CrLaAs2 [No. 166] / DFT-r2SCAN / interband onset 0.52 eV / sunlight absorbed by an opaque piece 53 % / daylight through a 10 nm film 27 % / width of hyperbolic range 0.00 eV / mean interband ε2 from 800 to 2500 nm 15
GaCoY [No. 62] / DFT-r2SCAN / plasma frequency 2.44 eV / rms Fermi velocity 2.64 ×10⁵ m/s / resistivity times mean free path 23.5 ×10⁻¹⁶ Ω m² / lowest plasma frequency 1.86 eV / highest plasma frequency 2.98 eV / resistivity times mean free path along best axis 16.7 ×10⁻¹⁶ Ω m²
Cd5Zn3Se2Te6 [R3m], neutral Zn vacancy (next to 3 Se and 1 Te), 48-atom cell, from the pure elements / r²SCAN+SOC (remark: doubtful: it includes the strain energy of another functional's geometry) / formation energy 2.5 eV
IrOsRe8 [No. 38] / DFT-r2SCAN / density 21.38 g/cm³ / energy above competing phases 27 meV/atom / cohesive energy 7.65 eV/atom / states at Fermi level 0.73 per eV per atom
tetragonal niobium oxyphosphate, at 600 K / DFT-r2SCAN / frequency below which heat is carried (50%) 99 cm-1 / frequency below which heat is carried (90%) 789 cm-1
Mo27C26 [No. 187], no spin / DFT-r2SCAN / formation energy -0.1 eV/atom
Ni3IrTi4 [No. 166], +1.6% biaxial strain in the (0001) plane, other dimensions held / DFT-PBEsol / density of states within about 0.2 eV of the Fermi level 1.285 states/eV per atom / energy relative to the unstrained cell 9.030 meV/atom / mean in-plane stress, positive in tension 6.312 GPa
GaY [No. 63] / RPBE / volume 25 Å³/atom [lab value: volume = 23.79 Å³/atom (diffraction)]